DFT results

r²SCAN+SOC gives gamma-silicon nitride a r2SCAN gap with the coupling of 4.02 eV. When Si3N4 (Fd-3m) is measured, the band gap is 4.85 eV (powder, soft X-ray emission and absorption). r²SCAN+D4 predicts that tetragonal F4N3Y5 (I4/mmm) has an energy of formation of -2.88 eV per atom. r²SCAN+rVV10 predicts that needle-like SrHfSe3 (Pnma) has a volume of 26.1 Å³ per atom. r²SCAN+rVV10 predicts that rhombohedral Cl4FH3Rb8 (R-3m) has a hole mass (in the ab plane) of 15 m_e. r²SCAN with HSE06 band edges gives a B monovacancy (VB) in rhombohedral AlB6O18Sr6Y (R-3) a unpaired electrons (charge +2) of 1, a unpaired electrons (charge +1) of 0.00, a unpaired electrons (charge 0) of 1, a unpaired electrons (charge -1) of 0.00, a unpaired electrons (charge -2) of 1 and a unpaired electrons (charge -3) of 0.00. HSE06+SOC gives orthorhombic BaCuS2SeY (Cmcm) a undoped Seebeck coefficient (a, 900 K) of -427 μV/K and a undoped Seebeck coefficient (b, 900 K) of -773 μV/K. r²SCAN+rVV10 gives orthorhombic Cl3RbZn (Cmc2_1) a density of 3.12 g/cm³, an energy above competing phases of 5 meV/atom and a cohesive energy of 3.11 eV/atom. r2SCAN gives Ti4Mn3Ga (P4/mmm) a density of 6.27 g/cm³. r²SCAN shifted to the HSE06 gap gives monoclinic B2CdO6Sr2 (C2/m) a refractive index at 589 nm (at 4° from c) of 1.74, a refractive index at 589 nm (along b) of 1.78 and a refractive index at 589 nm (nearly perpendicular to the bc plane) of 1.79. r2SCAN gives hexagonal InRhU (P-62m) a volume of 21.3 Å³ per atom. HSE06+SOC gives the interface of InAs with AlxGa1−xSb (x = 0.5625), coherently strained to (001)-oriented GaSb an electron barrier from the first layer into the second of 1.33 eV, a hole barrier from the first layer into the second of -0.359 eV, a calculated first layer's gap of 0.263 eV and a calculated second layer's gap of 1.23 eV. r²SCAN+U predicts that AgMgCrF6 (P-31c) (at 600 K) has a lattice thermal conductivity within one 100 nm grain (a) of 1.5 W/(m K), a lattice thermal conductivity within one 100 nm grain (b) of 1.5 W/(m K) and a lattice thermal conductivity within one 100 nm grain (c) of 0.66 W/(m K). r2SCAN predicts that monoclinic Sc3Sn2Y2 (C2/m) has a states at Fermi level with spin-orbit coupling of 0.62 per eV per atom. r2SCAN predicts that a F-for-O substitution neighboring a F-for-O substitution (FO–FO) in wurtzite beryllium oxide (P6_3mc) has a transition level above valence band (+2/0) of 5.99 eV and a transition level above valence band (0/-2) of 7.47 eV. r2SCAN predicts that orthorhombic HfHo2S5 (Pnma) (for T = 600 K) has a frequency below which heat is carried (50%) of 41 cm-1 and a frequency below which heat is carried (90%) of 109 cm-1. r2SCAN predicts that Hf2Ta3Ga4 (P21/c) has a plasma frequency of 2.58 eV, a rms Fermi velocity of 2.98 ×10⁵ m/s, a resistivity times mean free path of 23.8 ×10⁻¹⁶ Ω m², a lowest plasma frequency of 2.35 eV, a highest plasma frequency of 2.87 eV and a resistivity times mean free path along best axis of 19.1 ×10⁻¹⁶ Ω m².